Computed values

W2CoPt2Ni (space group P4mm) | DFT (r2SCAN) | transverse wave speed cT in a polycrystalline solid 2.690 km/s | Debye temperature from elastic wave velocities 371.4 K
ordered Sr0.75Ba0.25S (space group Cmmm) | DFT-PBEsol | transverse wave speed cT in a polycrystalline solid 2.849 km/s | Debye temperature from elastic wave velocities 310.1 K
KNa2TlBr3Cl (space group Pm) | DFT-PBEsol | transverse wave speed cT in a polycrystalline solid 1.547 km/s | Debye temperature from elastic wave velocities 166.5 K
ordered CuGa0.5Al0.5S1.5Se0.5 (space group P1) | DFT-PBEsol | transverse wave speed cT in a polycrystalline solid 2.836 km/s | Debye temperature from elastic wave velocities 354.8 K
Pt2CoPdNi4Si4 (space group I4mm) | PET-OMat-S (machine-learned potential) | transverse wave speed cT in a polycrystalline solid 2.610 km/s | Debye temperature from elastic wave velocities 376.3 K
Mn6NiBi2 (space group P-62m) | DFT-PBEsol (remark: not the ground state) | transverse wave speed cT in a polycrystalline solid 1.599 km/s | Debye temperature from elastic wave velocities 211.2 K
B5PAs3Sb (space group R3m) | DFT-PBEsol | transverse wave speed cT in a polycrystalline solid 4.844 km/s | Debye temperature from elastic wave velocities 658.1 K
tetrataenite (FeNi) | DFT-PBEsol | transverse wave speed cT in a polycrystalline solid 3.432 km/s | Debye temperature from elastic wave velocities 516.1 K [observed: FeNi (alloy, Fm-3m): Debye temperature 419 K (from elastic constants, from low-temperature single-crystal elastic constants)]